{"formula": "zinc tin antimonide (ZnSnSb2)", "sg": "#160", "xc": "HSE06", "energy of formation [eV per atom]": -0.09}
{"formula": "Na2HgCdBr6", "sg": "#146", "xc": "r²SCAN+rVV10", "energy of formation [eV per atom]": -1.15}
{"formula": "Sc3CuO", "sg": "#63", "xc": "PBEsol", "energy of formation [eV per atom]": -1.38}
{"formula": "MgS2C2O6F6", "sg": "R-3", "xc": "rVV10", "energy of formation [eV per atom]": -1.69}
{"formula": "Cd3Sc3As3SeS2", "sg": "#8", "xc": "BEEF-vdW", "energy of formation [eV per atom]": -0.83}
{"formula": "Co2Ti3V(PO4)6", "sg": "#1", "xc": "r²SCAN+U", "energy of formation [eV per atom]": -2.60}
{"formula": "TiAu3", "sg": "Pm-3m", "xc": "mBEEF", "energy of formation [eV per atom]": -0.28}
{"formula": "zirconium disilicide (ZrSi2)", "sg": "#180", "xc": "PBEsol", "energy of formation [eV per atom]": -0.64, "experiment": "ZrSi2 (C49, Cmcm): formation enthalpy -159 kJ/mol, or -0.549 eV/atom (298 K)"}
{"formula": "diindium trioxide (In2O3)", "sg": "#14", "case": "no spin", "xc": "r2SCAN", "energy of formation [eV per atom]": -1.81, "experiment": "In2O3 (Ia-3): formation enthalpy -930.9 kJ/mol (298 K)"}
{"formula": "WNb", "sg": "#227", "xc": "r2SCAN", "energy of formation [eV per atom]": -0.06}
{"formula": "Heusler TiCo2Sn", "sg": "#225", "xc": "MACE-MPA-0 (machine-learned potential)", "energy of formation [eV per atom]": -0.36, "experiment": "formation enthalpy -154 kJ/mol (powder, 298 K, high-temperature direct synthesis calorimetry)"}
{"formula": "ZrSnS3", "sg": "#11", "xc": "r²SCAN+rVV10", "energy of formation [eV per atom]": -1.22}